Task: estimate the r²SCAN+rVV10 result for perfluoropentacene (space group P2₁/c).
Answer: volume 10.4 Å³/atom
In the lab, it shows a volume of 11.07 Å³/atom (173 K, diffraction).

Q: What does MS2 give for Ir substituting for Ge in chalcopyrite cadmium germanium arsenide (space group I-42d) (1 out of 8) (remark: doubtful: it includes the strain energy of another functional's geometry)?
A: The substitution energy is 1.37 eV.